Measured properties

composition	unit-cell volume (experimental)
GaMo4Se8 (Imm2, Z = 2, 2 K, diffraction)	525.1 Å³, or 20.20 Å³ per atom
SrCd2Ge2 (I4/mmm, Z = 2, diffraction)	241.8 Å³, or 24.18 Å³ per atom
B11H17C4 (P21/m, Z = 2, 293 K, diffraction)	597 Å³, or 9.33 Å³ per atom
Hf6FeBi2 (P-62m, Z = 1, polycrystal, powder XRD)	191.2 Å³, or 21.24 Å³ per atom
YbGa4 (I4/mmm, Z = 2, diffraction)	200.7 Å³, or 20.07 Å³ per atom
PrCo4B4 (P42/n, 18 atoms per cell, 298 K)	191.5 Å³, or 10.64 Å³ per atom
YNiBi (F-43m, Z = 4, polycrystal)	263.6 Å³, or 21.97 Å³ per atom
Co7Mo6 (R-3m, hexagonal axes, Z = 3, diffraction)	503 Å³, or 12.90 Å³ per atom